DFT results

Q: What does B3PW91 give for SnGe4Se4Te in R3m?
A: The calculated bandgap energy is 0.87 eV.

Task: estimate the DFT (r2SCAN) result for Ba2O6PoTi in #225.
Answer: calculated bandgap energy 2.47 eV

Q: What does r2SCAN+rVV10 give for magnesium mercury zinc sulfide (Mg2HgZnS4) in #121?
A: The calculated bandgap energy is 2.18 eV.

Task: estimate the DD-RSH-CAM result for cadmium hafnium oxide (Cd2HfO4) in #12.
Answer: calculated bandgap energy 4.27 eV

Task: estimate the DFT (LDA) result for a (100)-oriented surface of intermetallic PdAu2Al6 in #71 (6.3 Å thick film).
Answer: calculated bandgap energy 0.00 eV

As measured, MnBr2 (P-3m1) has a band gap of 4.4 eV (film, 1 layer, 1.7 K, scanning tunnelling spectroscopy).
Q: What does B3LYP give for MnBr2 in P-3m1 (remark: it relaxed far from the starting structure)?
A: The calculated bandgap energy is 4.73 eV.

Task: estimate the hybrid DFT (HSE06) result for sodium barium osmium oxide (NaBa3OsO6) in #167.
Answer: calculated bandgap energy 2.77 eV

Q: What does DFT (r2SCAN) give for O'3-sodium nickel oxide in #12 (remark: doubtful: the gap is so narrow that the bands may be crossed or inverted)?
A: The calculated bandgap energy is 0.12 eV.

Task: estimate the DFT (r2SCAN) result for intermetallic YAg8Al4 in #139.
Answer: calculated bandgap energy 0.00 eV

Task: estimate the r2SCANh result for barium strontium copper oxide (Ba15SrCu16O24) in #8.
Answer: calculated bandgap energy 3.12 eV

Q: What does hybrid DFT (HSE06) give for bromine trifluoride (BrF3) in #36?
A: The calculated bandgap energy is 4.07 eV.

Q: What does hybrid DFT (HSE06) give for magnesium mercury tungsten sulfide (Mg3Hg12WS16) in #217?
A: The calculated bandgap energy is 0.00 eV.